Calculated properties

Task: estimate the SCAN+rVV10 result for ClH₂HgN in Pmma (-0.5% uniaxial strain along [010]).
Answer: calculated minimum direct band gap 2.912 eV

Task: estimate the r²SCAN+SOC result for InGa4P3As2 in I-4m2.
Answer: calculated minimum direct band gap 1.230 eV

Task: estimate the LDA result for ordered In₀.₅Ga₀.₅N in P3m1.
Answer: calculated minimum direct band gap 0.331 eV
Measurements on In0.5Ga0.5N (alloy, wurtzite, P63mc) find a band gap of 1.75 eV (film, 295 K, optical absorption).

Q: What does HISS give for HgZn4S2Se3 in R3m?
A: The calculated minimum direct band gap is 2.295 eV and the directionally averaged hole effective mass (harmonic mean) is 0.377 m_e.

Task: estimate the HSE result for GeSi3C3Sn in Cm (+1% biaxial strain in the (010) plane).
Answer: calculated minimum direct band gap 0.790 eV

Task: estimate the HSE result for wurtzite-stannite Cu₂MgSe₄Si (-0.5% uniaxial strain along [010]).
Answer: calculated minimum direct band gap 2.156 eV

Q: What does r²SCAN give for orthorhombic CdP₂?
A: The calculated minimum direct band gap is 1.929 eV.
Experimentally, CdP2 (P43212) has a band gap of 2.02 eV (single crystal, 293 K).

Task: estimate the HSEsol result for Br₄Na₂Zn in Cmmm (+2% biaxial strain in the (001) plane).
Answer: calculated minimum direct band gap 4.337 eV

Task: estimate the GGA-PBEsol result for an atomically thin sheet of HfSSe.
Answer: calculated minimum direct band gap 1.532 eV

Task: estimate the optB88-vdW result for Ag2ZnSiS4 in I-4.
Answer: calculated minimum direct band gap 1.670 eV
In experiments on Ag2ZnSiS4 (Pc), the optical gap is 3.28 eV (at an unstated temperature, by diffuse reflectance spectroscopy).

Task: estimate the N12-SX result for Y2AlInO6 in Cm (-2% biaxial strain in the (100) plane).
Answer: calculated minimum direct band gap 4.814 eV

Task: estimate the HSE result for BaLu₂S₄ in Fd3̄m.
Answer: calculated minimum direct band gap 3.750 eV

Q: What does HSE give for In₂MgO₆Sn in R3 (-0.5% uniaxial strain along [1-100])?
A: The calculated minimum direct band gap is 3.523 eV.

Q: What does HISS give for In2GaTeSe2 in P3m1 (+1.6% uniaxial strain along [11-20])?
A: The calculated minimum direct band gap is 0.949 eV.

Q: What does HSE give for ordered InGaS₀.₅Te₂.₅ in Cm (+4.5% biaxial strain in the (100) plane)?
A: The calculated minimum direct band gap is 0.833 eV, the strain energy per atom is 20.89 meV atom⁻¹ and the mean in-plane normal stress in the tension-positive convention is 2.108 GPa.

Q: What does mTASK give for ScInN2 in R-3m (+1.6% biaxial strain in the (0001) plane)?
A: The calculated minimum direct band gap is 3.253 eV.